Calculated properties

| compound | symmetry | system | method | result | experiment |
|---|---|---|---|---|---|
| Mn2Co3Zn3 | Pmmm, #47 | - | DFT-r2SCAN | imaginary part of the interband dielectric function at 0.5 eV 52; imaginary part of the interband dielectric function at 0.75 eV 33; imaginary part of the interband dielectric function at 1 eV 30; imaginary part of the interband dielectric function at 1.25 eV 27; imaginary part of the interband dielectric function at 1.5 eV 28; imaginary part of the interband dielectric function at 2 eV 21 | - |
| zincblende HgTe | - | positive charge carriers (holes) | HSE06 + spin-orbit coupling | Seebeck coefficient α for a doping density of 1e+18/cm³ at 900 K -45 uV/K; Seebeck coefficient α for a doping density of 1e+19/cm³ at 900 K 18 uV/K; Seebeck coefficient α for a doping density of 1e+20/cm³ at 900 K 168 uV/K; Seebeck coefficient α for a doping density of 1e+21/cm³ at 900 K 78 uV/K | - |
| Si2BAs | I-42d, #122 | - | DFT-r2SCAN | calculated minimum direct energy gap 0.27 eV | - |
| TaV4Ga3 | Immm, #71 | - | DFT-r2SCAN | dNN(V–V) 2.54 Å; minimum V–Ga interatomic distance 2.64 Å; minimum Ta–V interatomic distance 2.68 Å; minimum Ta–Ga interatomic distance 2.69 Å | - |
| Zr3CoNi | C2/m, #12 | - | DFT-r2SCAN | reflectance at 450 nm 55 %; reflectance at 550 nm 58 %; reflectance at 633 nm 61 %; reflectance at 650 nm 62 % | - |
| CdAl2Se4 | Fd-3m, #227 | - | DFT-HSE06 | calculated bandgap 2.39 eV | CdAl2Se4 (I-4): optical gap 2.95 eV (assuming a direct transition, at room temperature, by optical transmittance and reflectance, on a single crystal) |
| La5W2O12 | C2/m, #12 | - | r2SCAN+U | on-site magnetic moment m_W 0.19 μB | - |
| Y3Ni2Pd | P4/mmm, #123 | - | DFT-r2SCAN | C11 151 GPa; C12 60.2 GPa; C13 63.0 GPa; C33 152 GPa; C44 32.5 GPa; C66 32.4 GPa | - |
| LiIn2TiCl6 | P-1, #2 | - | r2SCAN+U | magnetic moment 0.00 μB/atom | - |
| RbNa2NbO4 | I-42m, #121 | - | DFT-r2SCAN | clamped-ion permittivity ε∞ computed with the r2SCAN functional 2.74 | - |
| Rb2KTlBr4 | P2/m, #10 | - | r2SCAN+rVV10 shifted to the HSE06 gap | direct absorption edge (α = 1 μm⁻¹) 4.70 eV; calculated absorption onset relative to the band gap 0.08 eV; direct absorption edge (α = 10 μm⁻¹) 5.22 eV; direct optical absorption coefficient α at λ = 589 nm 0.00 per μm; maximum theoretical PV efficiency for a 0.5-micrometer-thick absorber (direct absorption only) 0.0 % | - |
| Zr4RhPd | P4/mcc, #124 | - | DFT-r2SCAN | density of states at the Fermi energy 1.20 per eV per atom | - |
| CsLiOsCl6 | P312 | - | r2SCAN+rVV10 | NV (300 K) 4.8e+20 cm^-3; ΔE to next VB (same spin) 1.80 eV; magnitude of the VBM offset between spin channels 0.51 eV | - |
| Bi2CdS4 | C2/m | - | r2SCAN + spin-orbit coupling | r2SCAN-calculated gap including spin-orbit effects 1.19 eV | - |
| Ni6ZnGa5 | Cmmm | - | DFT-r2SCAN | calculated bandgap 0.00 eV | - |
| B20 TcSi | - | - | DFT-r2SCAN | crystal density 7.83 g/cm^3; energy above the lowest-energy combination of other phases -18 meV atom⁻¹; cohesive energy 5.98 eV per atom; total density of states (TDOS) at EF 0.68 per eV per atom | density 7.848 g/cm³ (X-ray) |
| C10H10F2N6O6 | P21/c, #14 | - | r2SCAN+rVV10 | energy separation between the two highest valence bands 0.00 eV | - |
| BaCuTeF | P4/nmm, #129 | with r2SCAN cell and atomic positions | PBE0 | calculated bandgap 2.60 eV | band gap 2.3 eV |
| GdBiBr6 | C2, #5 | - | r2SCAN+rVV10 | magnitude of the Bi quadrupole coupling constant 1.83 MHz; position of the highest-frequency peak in the bismuth NQR spectrum 0.287 MHz | - |
| Ca4Fe3CrO10 | P21/c, #14 | - | r2SCAN+U | B/G ratio 2.25; longitudinal wave velocity 7.44 km s⁻¹; transverse sound velocity 3.93 km s⁻¹; average sound velocity 4.40 km s⁻¹; θD 567 K; κ_min 1.6 W/m-K | - |
| YAlF6 | Fm-3m | interstitial F | r2SCAN with HSE06 band edges | zero-phonon line for electron capture in charge state 0 6.58 eV; relaxation energy for electron capture in charge state 0 2.75 eV; average phonon energy for electron capture in charge state 0 55 meV; lower limit of the Huang-Rhys parameter for electron capture at q = 0 50.3; classical nonradiative multiphonon (NMP) barrier for electron capture in charge state 0 1.34 eV; peak emission energy Eem for electron capture at charge 0 (if radiative) 3.83 eV | - |
| Rb2Cu2NpTe4 | C2/m, #12 | - | r2SCAN+rVV10 | minimum Cu–Te interatomic distance 2.62 Å; minimum Np–Te interatomic distance 3.04 Å; minimum Rb–Te interatomic distance 3.59 Å | - |
| Nb8V2Mo(0 0 1) | C2/m, #12 | film thickness 10.6 Å | DFT-r2SCAN | γ_surf 2.66 J m-2 | - |
| CdSc2O4 | Cmcm, #63 | - | DFT-r2SCAN | e-ph coupling parameter for 0.1 excess electrons per atom using the r²SCAN functional 0.35; α²F-weighted log-average phonon energy from r2SCAN with 0.1 excess electrons per atom 33.3 meV; superconducting Tc from an anisotropic r2SCAN calculation with 0.1 extra electrons/atom 0.7 K; SC transition temperature (r2SCAN, electron-doped, 0.1 e⁻/atom) 0.6 K | - |